Calculated properties

CCl2F2 (Fdd2) was studied in rev-vdW-DF2, where its atomic volume equals 20 Å³ per atom.

Within HSE06, Ca8LiPd3 (P422) is found to have an atomic volume of 30 Å³ per atom.

As measured, Pd (Fm-3m) has a volume of 14.71 Å³/atom (diffraction). Pd (Im-3m) was studied in r²SCAN, where its atomic volume equals 15 Å³ per atom.

Within optPBE-vdW, TiTa3C2P2 (P3m1, #156) is found to have an atomic volume of 14 Å³ per atom.

Within MACE-MPA-0 (machine-learned potential), TaPtCu (P-6m2, #187) is found to have an atomic volume of 15 Å³ per atom.

Within SevenNet-l3i5 (machine-learned potential), Mo2Zn (P-3m1, #164) is found to have an atomic volume of 15 Å³ per atom.

In the lab, unstrained MnPd (P4/mmm) shows a volume of 14.84 Å³/atom (diffraction). Within SOGGA, L10 MnPd (P4/mmm, #123) (+1% biaxial strain in the (001) plane) is found to have an atomic volume of 14 Å³ per atom.

Ag2Au4Zn (Cmmm, #65) was studied in r²SCAN, where its atomic volume equals 17 Å³ per atom.